* orthorhombic KSrP in Pnma, no. 62: r²SCAN+rVV10 atomic volume 31.4 A^3/atom
* gamma-TiCu in P4/nmm: PET-OMat-S (machine-learned potential) ΔH_f -0.15 eV per atom [observed: formation enthalpy -22.25 kJ/mol (calorimetry)]
* tetragonal Pd₆TlBi in P4/mmm, no. 123: r2SCAN meta-GGA atomic volume 16.8 A^3/atom
* rhombohedral TlYSe₂ in R3̄m, no. 166: HSE06 hybrid DFT computed electronic band gap 1.80 eV
* Na2O2 in I-4m2: r2SCAN meta-GGA magnetic moment 0.00 μB per atom
* rhombohedral Fr₄CdP₂ in R3̄m, no. 166, start: r²SCAN: GW (G0W0@r²SCAN) computed electronic band gap 1.11 eV
* cubic Fr₂NaYF₆ in Fm3̄m, no. 225: HSE06 with spin-orbit coupling E_g,dir − E_g (HSE06+SOC) 0.00 eV, HSE06 band gap reduction due to spin-orbit coupling 0.48 eV
* monoclinic Ba(OH)₂·H₂O in Cm, no. 8: r2SCAN meta-GGA ρ 3.85 g/cm3, formation energy with respect to competing phases 34 meV per atom, cohesive energy 4.07 eV per atom [observed: Ba(OH)2(H2O) (phase not stated): density 3.743 g/cm³ (powder, relative density)]